Compound	Space group	Case	Functional	Remark	Result	experimental value
CaLa5N6	C2/m	-	r²SCAN	-	ρ × λ (worst axis) 626 ×10⁻¹⁶ Ω m²	-
indium(II) sulfide	Pnnm	-	HSE06	-	me* 0.45 mₑ	electron mass = 0.4 m_e (orthorhombic)
GdKSe2	R-3m	-	r²SCAN	-	K0 41 GPa	-
CuS5Sb2Sc	Cmc21	point defect v_Cu, growth conditions giving the lowest defect formation energy	r2SCAN+rVV10 with HSE06 band edges	-	formation energy ΔEf with the Fermi level at the center of the bandgap 0.56 eV	-
amorphous silicon-nitrogen-oxygen (40 at.% Si, 40 at.% N and 20 at.% O)	-	point defect F_i, site-averaged	HSE06	this method failed its lab check in oxides; a learned potential made the glass; the carrier often lies away from the defect	(0/1-) acceptor level above the valence band 0.98 eV; (0/1-) acceptor level below the conduction band 3.70 eV	-
MnNbO6V	Pca21	-	r2SCAN+U	-	average atomic basin volume of manganese from Bader analysis 9.4 Å^3; average atomic basin volume of niobium from Bader analysis 9.2 Å^3; average atomic basin volume of vanadium from Bader analysis 6.6 Å^3; average atomic basin volume of oxygen from Bader analysis 12.4 Å^3	-
Ba2NiO6Te	R-3m	-	r2SCAN+U	-	Neel temperature 5.4 K; mean-field estimate of the ordering temperature 29 K; Weiss temperature -75 K	Néel temperature = 8.6 K (roughly, by magnetometry, on a polycrystal), Curie-Weiss temperature = -128 K (along c, from the magnetic susceptibility, on a single crystal)
CH3NH3F	R3m	-	r2SCAN+rVV10	-	me* 0.94 mₑ	-
Sc4P3Te	P63/mmc	-	PBEsol	-	electronic DOS in a window of about ±0.4 eV centered on the Fermi energy 0.254 states/eV per atom	-
Ba3WN4	Pbca	neutral N vacancy, site 8c at 0.07 0.02 0.35, N-rich	r²SCAN	-	unrelaxed E_form 3.80 eV; ΔM_tot 1 μ_B	-
NbMn2Co4Sn4	P4/mmm	-	r²SCAN	-	volume 19 Å³ per atom	-
BBiS4Sn	P21	point defect Zr_Bi	r2SCAN+rVV10 with HSE06 band edges	-	(1-/2-) double acceptor level above the valence band 1.97 eV; (1-/2-) double acceptor level below the conduction band 0.08 eV; (2-/3-) triple acceptor level above the valence band 2.05 eV; (2-/3-) triple acceptor level below the conduction band 0.00 eV	-
Mo3Pt2Ta3	R32	-	PBEsol	-	electronic DOS in a window of about ±0.2 eV centered on the Fermi energy 1.029 states/eV per atom	-
B2Mo2Os	Pnnm	-	r²SCAN	-	ε2^inter(0.5 eV) 102; ε2^inter(0.75 eV) 82; ε2^inter(1 eV) 59; ε2^inter(1.25 eV) 46; ε2^inter(1.5 eV) 36; ε2^inter(2 eV) 29	-
Cu2O(SeO3)	P213	-	r²SCAN	-	magnetic moment 0.1 μ_B/atom	saturation moment per atom = 0.151 μB (single crystal, 5 K, magnetometry)
Ba4MnGa2S6F4	Cmce	(201) surface, ending in S over Ga, from the bulk band edges	HSE06	-	surface IP 5.3 eV	-
4H-germanium	-	point defect As_Ge, Wyckoff position 4f (1/3, 2/3, 0.16)	r2SCAN with HSE06 band edges	-	(1+/0) donor level above the valence band 0.56 eV; (1+/0) donor level below the conduction band 0.01 eV	Ge (Fd-3m): defect level below the conduction band = 0.013 eV (for As, donor, substitutional); Ge (phase not stated): defect level below the conduction band = 0.014 eV (for As, 4.2 K, donor, optical ionisation energy, infrared absorption)
C8H7ClO2Ru	P-1	-	r2SCAN+rVV10	doubtful	hole eff. mass (directional harmonic avg.) 7.441 mₑ	-
CuHfSc	I4mm	(110) slab, thickness t = 8.9 Å	r2SCAN+SOC	-	electronic DOS in a window of about ±0.2 eV centered on the Fermi energy 0.987 states/eV per atom	-
ZnHfN2	P3m1	-	HSE06	-	theoretical smallest valence-to-conduction band separation at the same k-point 3.69 eV; volumetric mass density 9.33 g/cm^3; signed distance to the hull of all other phases (positive above) -45 meV per atom	-
Al5Ir6Sc	Immm	-	r²SCAN	-	C44 134 GPa; C55 108 GPa; C66 134 GPa	-
B2Ni4O25S6	P-3	-	r2SCAN+U	-	dNN(B–O) 1.35 Å; dNN(S–O) 1.45 Å; dNN(Ni–O) 2.00 Å	-
IrTa on amorphous ZrO2	-	-	r2SCAN with HSE06 band edges	a learned potential made the glass; doubtful	hole injection barrier 3.804 eV	-
CaFeO4Sc	P4/nmm	-	r2SCAN+U	-	maximum local magnetic moment 3.65 μ_B; μ_0M_s 0.00 T; E(lowest non-FM order) − E(FM) -105 meV per magnetic atom	-
AuGa2Pd2	P4/mbm	(100) slab, thickness t = 3.6 Å	HSE03+SOC	doubtful: it includes the strain energy of another functional's geometry	surface energy σ 1.2 J m⁻²	-
BiCa2Pd4Sb3	P-4m2	-	r²SCAN	-	total DOS at the Fermi energy calculated with SOC 0.38 per eV per atom	-
Cr3MnO8	Cmc21	-	HSE06	-	theoretical Eg 2.0 eV	-
Ag3NbS2Se2	Cmm2	point defect Cr_Nb, growth conditions giving the lowest defect formation energy	r2SCAN+rVV10 with HSE06 band edges	further charges may be stable	defect formation energy of the +1 charge state for EF at the valence band edge 2.07 eV; defect formation energy of the 0 charge state for EF at the valence band edge 1.87 eV; defect formation energy of the -1 charge state for EF at the valence band edge 2.55 eV	-
C5H7NO	P21/c	-	r2SCAN+rVV10	-	n-type DOS effective mass 4.1 mₑ; effective density of states in the conduction band at room temperature 2.1e+20 cm⁻³; energy distance from the lowest conduction band to the next 0.00 eV; hole effective mass mp* 4.8 mₑ; m*_DOS,h 5.8 mₑ; Nv at room temperature 3.5e+20 cm⁻³	-
P2Se3SiY6	C2/m	-	r²SCAN	-	formation enthalpy -1.9 eV/atom	-
NaSbBr2F4	P42/m	-	r²SCAN	-	F 2p orbital occupancy per atom 5.6; F 2p-band center vs. VBM (occupied states) -3.54 eV	-
N4TiV3	Pm-3m	NM calculation	r²SCAN	-	formation enthalpy -1.3 eV/atom	-